Values from experiment

Researchers measured H8C6SNF5 (P-1, 42 atoms per cell, 153 K, diffraction) and found that its unit cell volume is 453.9 Å³.

When CrBrO (Pmmn, Z = 2, diffraction) is measured, the unit cell volume is 104.4 Å³.